NaYbSe2 (R-3m) was studied in r2SCAN meta-GGA, where its energy above the ground-state hull equals 11 meV per atom, its atomisation energy per atom equals 3.80 eV/atom, its electronic DOS g(EF) equals 0.75 per eV per atom, its unrenormalized Sommerfeld coefficient γ0 equals 7.04 mJ/(mol K²), its calculated density equals 5.86 g/cc and its formation energy E_f calculated with spin–orbit coupling (SOC) equals -1.785 eV/atom. PbHfS3 (lead hafnium sulfide) (No. 62) was studied in r2SCAN+rVV10, where its lattice vibrational entropy at 50 K equals 30.5 J/(mol K), its lattice vibrational entropy at 100 K equals 69.0 J/(mol K), its lattice vibrational entropy at 200 K equals 132.5 J/(mol K), its lattice vibrational entropy at 298 K equals 176.5 J/(mol K), its lattice vibrational entropy at 600 K equals 260.0 J/(mol K) and its lattice vibrational entropy at 1000 K equals 323.0 J/(mol K). CaMgPd2 intermetallic (No. 123) was studied in r2SCAN meta-GGA, where its energy above the ground-state hull equals 50 meV per atom, its atomisation energy per atom equals 3.64 eV/atom, its electronic DOS g(EF) equals 0.39 per eV per atom, its unrenormalized Sommerfeld coefficient γ0 equals 3.64 mJ/(mol K²) and its calculated density equals 6.22 g/cc. Sc12Co6Sn intermetallic (No. 204) was studied in r2SCAN meta-GGA, where its energy above the ground-state hull equals 37 meV per atom, its atomisation energy per atom equals 4.47 eV/atom, its electronic DOS g(EF) equals 0.41 per eV per atom, its unrenormalized Sommerfeld coefficient γ0 equals 18.2 mJ/(mol K²), its calculated density equals 4.64 g/cc and its formation energy E_f calculated with spin–orbit coupling (SOC) equals -0.262 eV/atom. Within r2SCAN meta-GGA, SrMg6Sn6 intermetallic (No. 71) is found to have an energy above the ground-state hull of 119 meV per atom, an atomisation energy per atom of 2.63 eV/atom, an electronic DOS g(EF) of 0.45 per eV per atom, an unrenormalized Sommerfeld coefficient γ0 of 13.9 mJ/(mol K²), a calculated density of 4.79 g/cc and a formation energy E_f calculated with spin–orbit coupling (SOC) of -0.201 eV/atom. Within r2SCAN meta-GGA, Y4AuC2Bi (No. 187) is found to have an energy above the ground-state hull of 70 meV per atom, an atomisation energy per atom of 5.36 eV/atom, an electronic DOS g(EF) of 0.40 per eV per atom, an unrenormalized Sommerfeld coefficient γ0 of 7.52 mJ/(mol K²), a calculated density of 7.49 g/cc and a formation energy E_f calculated with spin–orbit coupling (SOC) of -0.679 eV/atom. Within PBEsol+DMFT, ZrFeSi (zirconium iron silicide) (No. 129) is found to have an electronic heat capacity coefficient of 4.047 mJ/(mol K²). Within DFT-LDA, rock-salt SrS (Fm-3m) is found to have a mean linear thermal expansivity at 300 K of 12.21 ppm/°C, a Grüneisen parameter at 300 K of 1.413, a Cp (300 K) of 47.80 J/(mol K) and an entropy at 298.15 K of 66.04 J/(mol K). In experiments on it, the linear thermal expansion coefficient is 14 10⁻⁶/K (rock salt, 298 K), the heat capacity is 49 J/(mol K) and the standard entropy is 68.2 J/(mol K) (cubic, 298 K). Within a learned potential, harmonic, on a structure that the potential relaxed and DFT didn't, HgCd2Se2S (No. 36) is found to have a MLIP ratio of the top to the bottom of the first phonon gap (1 if gapless) of 1.32, a zero-point energy from a machine-learned potential of 25.8 meV per atom and a S_vib (298 K, MLIP) of 253.2 J/(mol K). Ca4Cu5Ge3 (calcium copper germanide) (No. 8) was studied in r2SCAN meta-GGA, where its energy above the ground-state hull equals 46 meV per atom, its atomisation energy per atom equals 3.68 eV/atom, its electronic DOS g(EF) equals 0.25 per eV per atom, its unrenormalized Sommerfeld coefficient γ0 equals 7.1 mJ/(mol K²) and its calculated density equals 5.11 g/cc. Y3Rh9GeB2 (No. 164) was studied in r2SCAN meta-GGA, where its energy above the ground-state hull equals 96 meV per atom, its atomisation energy per atom equals 5.89 eV/atom, its electronic DOS g(EF) equals 0.55 per eV per atom, its unrenormalized Sommerfeld coefficient γ0 equals 19.4 mJ/(mol K²) and its calculated density equals 9.03 g/cc. α-anhydrous magnesium sulfate (MgSO4) (at 5 GPa) was studied in DFT (PBEsol), where its lowest optical-branch frequency at the BZ center (negative for an imaginary mode) equals 147.9 1/cm, its mean linear thermal expansivity at 300 K equals 9.463 ppm/°C, its Grüneisen parameter at 300 K equals 1.014, its Cp (300 K) equals 94.98 J/(mol K) and its entropy at 298.15 K equals 84.66 J/(mol K). Measurements on MgSO4 (Cmcm) at ambient pressure find a linear thermal expansion coefficient of 12.5 10⁻⁶/K (300 K, neutron powder diffraction). Measurements on MgSO4 (orthorhombic) at ambient pressure find a standard entropy of 91.6 J/(mol K) (298 K). Measurements on MgSO4 (phase not stated) at ambient pressure find a heat capacity of 23.06 cal/(mol K) (298 K). Hf6NbIr5 intermetallic (No. 65) was studied in r2SCAN meta-GGA, where its energy above the ground-state hull equals 43 meV per atom, its atomisation energy per atom equals 7.55 eV/atom, its electronic DOS g(EF) equals 0.50 per eV per atom, its unrenormalized Sommerfeld coefficient γ0 equals 14.2 mJ/(mol K²), its calculated density equals 16.74 g/cc and its formation energy E_f calculated with spin–orbit coupling (SOC) equals -0.871 eV/atom. Ta6Ni16Ge7 (Fm-3m) was studied in PET-OMat corrected by r2SCAN, by thermodynamic integration, where its melting point Tm from a machine-learning potential with DFT corrections equals 1393 K, its heat of fusion by a potential corrected by DFT equals 583 kJ/mol and its solid-to-liquid volume change predicted by a DFT-corrected ML potential equals 5.5 %. YScAl6 (P-6m2) was studied in r2SCAN meta-GGA, where its energy above the ground-state hull equals 47 meV per atom, its atomisation energy per atom equals 4.14 eV/atom, its electronic DOS g(EF) equals 0.39 per eV per atom, its unrenormalized Sommerfeld coefficient γ0 equals 7.36 mJ/(mol K²) and its calculated density equals 3.33 g/cc. Within PBEsol+DMFT at 600 K with a fixed double counting, Ni3PdSi4 (nickel palladium silicide) (No. 11) is found to have a proportion of states on the magnetic ions at the poorer edge of the DMFT band gap, defined as 0 if the gap is absent or set by a broad band of 0.00 % and an electronic heat capacity coefficient by DMFT of 5.68 mJ/(mol K²). Within r2SCAN meta-GGA, Ca3Ni8In intermetallic (No. 160) is found to have an energy above the ground-state hull of 29 meV per atom, an atomisation energy per atom of 3.97 eV/atom, an electronic DOS g(EF) of 0.57 per eV per atom, an unrenormalized Sommerfeld coefficient γ0 of 16.2 mJ/(mol K²) and a calculated density of 6.68 g/cc. La4GeSb2 (No. 122) was studied in r2SCAN+rVV10, where its energy above the ground-state hull equals 7 meV per atom, its atomisation energy per atom equals 5.01 eV/atom, its electronic DOS g(EF) equals 0.93 per eV per atom, its unrenormalized Sommerfeld coefficient γ0 equals 15.26 mJ/(mol K²), its calculated density equals 6.58 g/cc and its formation energy E_f calculated with spin–orbit coupling (SOC) equals -1.218 eV/atom. La2YGaO (lanthanum yttrium gallium oxide) (No. 123) was studied in r2SCAN meta-GGA, where its energy above the ground-state hull equals 100 meV per atom, its atomisation energy per atom equals 5.03 eV/atom, its electronic DOS g(EF) equals 0.63 per eV per atom, its unrenormalized Sommerfeld coefficient γ0 equals 7.50 mJ/(mol K²) and its calculated density equals 6.33 g/cc. Ag2As2O7 (No. 227) was studied in r2SCAN meta-GGA, where its lattice vibrational entropy at 100 K equals 47 J/(mol K), its lattice vibrational entropy at 200 K equals 132 J/(mol K), its lattice vibrational entropy at 298 K equals 207 J/(mol K), its lattice vibrational entropy at 600 K equals 372 J/(mol K) and its lattice vibrational entropy at 1000 K equals 505 J/(mol K). Ca2Al5F19 (C2/m) was studied in r2SCAN, harmonic, at constant volume, where its isochoric heat capacity at 298 K from r2SCAN harmonic lattice dynamics equals 499 J/(mol K). Within r2SCAN meta-GGA, NbW4Mo3 (Pmmm) is found to have an energy above the ground-state hull of 28 meV per atom, an atomisation energy per atom of 6.93 eV/atom, an electronic DOS g(EF) of 0.42 per eV per atom, an unrenormalized Sommerfeld coefficient γ0 of 7.92 mJ/(mol K²), a calculated density of 14.45 g/cc and a formation energy E_f calculated with spin–orbit coupling (SOC) of -0.020 eV/atom. Within r2SCAN meta-GGA, Fe3Al2Si4 (Cmcm) is found to have a lattice vibrational entropy at 50 K of 3.6 J/(mol K), a lattice vibrational entropy at 100 K of 28.8 J/(mol K), a lattice vibrational entropy at 200 K of 106.2 J/(mol K), a lattice vibrational entropy at 298 K of 173.7 J/(mol K), a lattice vibrational entropy at 600 K of 315.9 J/(mol K) and a lattice vibrational entropy at 1000 K of 426.6 J/(mol K). Within DFT (PBEsol), NiPd2Sn (P4/mmm) is found to have a mean linear thermal expansivity at 300 K of 12.24 ppm/°C, a Grüneisen parameter at 300 K of 2.429, a Cp (300 K) of 99.20 J/(mol K) and an entropy at 298.15 K of 145.04 J/(mol K). ordered HfGa0.5Al1.5 (No. 166) was studied in r2SCAN meta-GGA, where its energy above the ground-state hull equals 8 meV per atom, its atomisation energy per atom equals 4.90 eV/atom, its electronic DOS g(EF) equals 0.23 per eV per atom, its unrenormalized Sommerfeld coefficient γ0 equals 1.65 mJ/(mol K²), its calculated density equals 8.32 g/cc and its formation energy E_f calculated with spin–orbit coupling (SOC) equals -0.506 eV/atom. Within r2SCAN meta-GGA, TaCo2Al5 intermetallic (No. 139) is found to have an energy above the ground-state hull of 25 meV per atom, an atomisation energy per atom of 4.85 eV/atom, an electronic DOS g(EF) of 0.14 per eV per atom, an unrenormalized Sommerfeld coefficient γ0 of 2.56 mJ/(mol K²), a calculated density of 6.68 g/cc and a formation energy E_f calculated with spin–orbit coupling (SOC) of -0.426 eV/atom. Ca2Ru5B4 (Fmmm) was studied in r2SCAN meta-GGA, where its energy above the ground-state hull equals 34 meV per atom, its atomisation energy per atom equals 5.84 eV/atom, its electronic DOS g(EF) equals 0.53 per eV per atom, its unrenormalized Sommerfeld coefficient γ0 equals 13.6 mJ/(mol K²) and its calculated density equals 6.87 g/cc. Rh7Sn intermetallic (No. 225) was studied in PBEsol+DMFT, where its electronic heat capacity coefficient equals 24.816 mJ/(mol K²). Within r2SCAN meta-GGA, UPt2Si2 (uranium platinum silicide) (No. 12) is found to have an energy above the ground-state hull of 98 meV per atom, an atomisation energy per atom of 6.11 eV/atom, an electronic DOS g(EF) of 0.49 per eV per atom, an unrenormalized Sommerfeld coefficient γ0 of 5.80 mJ/(mol K²), a calculated density of 13.04 g/cc and a formation energy E_f calculated with spin–orbit coupling (SOC) of -0.861 eV/atom. Experimentally, UPt2Si2 (CaBe2Ge2 type, P4/nmm) has a Sommerfeld coefficient of 32 mJ/(mol K²). Fe3SnGe2 (P6/mmm) was studied in r2SCAN+DMFT at 600 K with a fixed double counting, where its proportion of states on the magnetic ions at the poorer edge of the DMFT band gap, defined as 0 if the gap is absent or set by a broad band equals 0.00 % and its electronic heat capacity coefficient by DMFT equals 100.8 mJ/(mol K²). LaMg2Ni9 intermetallic (No. 166) was studied in r2SCAN meta-GGA, where its constant-volume heat capacity at 50 K equals 64 J/(mol K), its constant-volume heat capacity at 100 K equals 173 J/(mol K), its constant-volume heat capacity at 200 K equals 256 J/(mol K), its constant-volume heat capacity at 298 K equals 278 J/(mol K), its constant-volume heat capacity at 600 K equals 294 J/(mol K) and its constant-volume heat capacity at 1000 K equals 298 J/(mol K). Within r2SCAN meta-GGA, trigonal lithium metaniobate (LiNbO3) is found to have a V(300 K) of 10.77 Å³ per atom, a crystal density (300 K) of 4.56 g/cc, a B_static of 116 GPa, a bulk modulus K at T = 0 K of 110 GPa, a bulk modulus K at T = 300 K of 107 GPa and a heat capacity Cp at 300 K of 96.5 J/(mol K). When it is measured, the volume is 10.62 Å³/atom (diffraction), the density is 4.64 g/cm³ (298 K), the bulk modulus is 117.38 GPa (trigonal, single crystal, 298 K, Hill average of single-crystal constants, adiabatic, ultrasonic pulse) and the heat capacity is 94.5 J/(mol K) (300 K).